Calculated properties

When the lithium copper gallium telluride LiCuGa2Te4 [I-4] is calculated with r2SCAN+rVV10, harmonic, at constant volume, the r²SCAN-calculated harmonic lattice heat capacity Cv at 298 K is 188.0 J/(mol K).
We ran r²SCAN on SrAg6In4 intermetallic [P-6] and found that its energy above hull (E_hull) is 34 meV atom⁻¹, its cohesive energy of the solid is 2.78 eV/atom, its density of states at the Fermi level is 0.40 per eV per atom, its γ_band is 10.4 mJ/(mol K²) and its density is 8.13 g/cm3.
When ditantalum silicide (Ta2Si) [I4/mcm] is calculated with r²SCAN, the specific heat capacity at room temperature is 0.176 J/(g K) and the Cel is 1.2 J/(mol K).
When W74B26 glass is calculated with r²SCAN (remark: a learned potential made the glass), the density of states at the Fermi level is 0.48 per eV per atom and the γ_bare is 1.3 ×10⁻⁴ k_B/K per atom.
We ran harmonic phonons in HSE06 (as a correction to r2SCAN's, with PBEsol+U's Born charges) on NiWO4 [P2/c] and found that its S_vib (298 K, HSE06) is 106.8 J/(mol K), its HSE06 harmonic constant-volume heat capacity CV at 298 K is 109.2 J/(mol K), its first phononic band gap edge ratio ω_top/ω_bottom from HSE06 (1 when there is no gap) is 1, its highest Γ-point phonon frequency without LO-TO splitting (HSE06) is 915 1/cm, its wavenumber of the largest imaginary mode at the HSE06 level (written as negative, 0 if absent) is 0 1/cm and its minimum Γ-point optical mode frequency with the HSE06 hybrid functional (imaginary modes negative) is 96 1/cm. When NiWO4 (P2/c) is measured, the standard entropy is 119.3 J/(mol K) (298.15 K, adiabatic calorimetry), the heat capacity is 121.6 J/(mol K) (298 K) and the highest zone-centre phonon is 887 cm⁻¹ (powder, Raman scattering).
We ran harmonic phonons in HSE06 (as a correction to r2SCAN's, with PBEsol+U's Born charges) on MgNiGe2O6 [R3] (element: O) and found that its first phononic band gap edge ratio ω_top/ω_bottom from HSE06 (1 when there is no gap) is 1, its zero-point vibrational energy calculated with HSE06 is 78.0 meV atom⁻¹, its S_vib (298 K, HSE06) is 145 J/(mol K), its HSE06 harmonic constant-volume heat capacity CV at 298 K is 177 J/(mol K), its average O phonon frequency (HSE06) is 510 1/cm and its average O force constant calculated with the HSE06 hybrid functional is 268 N/m.
When the indium tantalum sulfide InTaS2 [P-6m2] is calculated with r²SCAN, the constant-volume heat capacity at 50 K is 31.2 J/(mol K), the constant-volume heat capacity at 100 K is 53.6 J/(mol K), the constant-volume heat capacity at 200 K is 80.0 J/(mol K), the constant-volume heat capacity at 298 K is 89.6 J/(mol K), the constant-volume heat capacity at 600 K is 97.2 J/(mol K) and the constant-volume heat capacity at 1000 K is 98.8 J/(mol K).
We ran r²SCAN on Ag8Au2Ga intermetallic [C2/m] and found that its energy above hull (E_hull) is 35 meV atom⁻¹, its cohesive energy of the solid is 3.00 eV/atom, its density of states at the Fermi level is 0.27 per eV per atom, its γ_band is 7.0 mJ/(mol K²), its density is 11.65 g/cm3 and its E_form (SOC) is -0.029 eV/atom.
When Te84Ga9Ge7 glass is calculated with r2SCAN+rVV10 (remark: a learned potential made the glass), the vibrational entropy at 300 K is 5.92 k_B per atom and the zero-point energy is 18.4 meV atom⁻¹.
When LiLaCoAl2 intermetallic [P4/mmm] is calculated with PBEsol+DMFT, the electronic specific heat coefficient is 8.645 mJ/(mol K²).
We ran r²SCAN on Sc2Pt3Al9 intermetallic [C2/c] and found that its energy above hull (E_hull) is 36 meV atom⁻¹, its cohesive energy of the solid is 4.97 eV/atom, its density of states at the Fermi level is 0.26 per eV per atom, its γ_band is 8.5 mJ/(mol K²), its density is 6.75 g/cm3 and its E_form (SOC) is -0.863 eV/atom.
We ran r²SCAN on Pd3Au8 intermetallic [C2/m] and found that its energy above hull (E_hull) is 0.0 meV atom⁻¹, its cohesive energy of the solid is 3.71 eV/atom, its density of states at the Fermi level is 0.26 per eV per atom, its γ_band is 6.8 mJ/(mol K²), its density is 17.08 g/cm3 and its E_form (SOC) is -0.106 eV/atom.
When LaNi2As2 [I4/mmm] (+1.5% biaxial strain in the (001) plane, other dimensions held) is calculated with PBEsol+DMFT, the electronic specific heat coefficient is 6.365 mJ/(mol K²).
When In3Ga9Al2 intermetallic [Immm] is calculated with r²SCAN, the energy above hull (E_hull) is 81 meV atom⁻¹, the cohesive energy of the solid is 2.77 eV/atom, the density of states at the Fermi level is 0.33 per eV per atom, the γ_band is 10.8 mJ/(mol K²) and the density is 6.17 g/cm3.
When Ti2NiAl3 intermetallic [R-3m] is calculated with PBEsol+DMFT, the electronic specific heat coefficient is 18.012 mJ/(mol K²).
When the niobium iron phosphide NbFeP [P2_1/m] is calculated with r²SCAN, the energy above hull (E_hull) is 31 meV atom⁻¹, the cohesive energy of the solid is 5.58 eV/atom, the density of states at the Fermi level is 0.41 per eV per atom, the γ_band is 2.88 mJ/(mol K²) and the density is 7.72 g/cm3.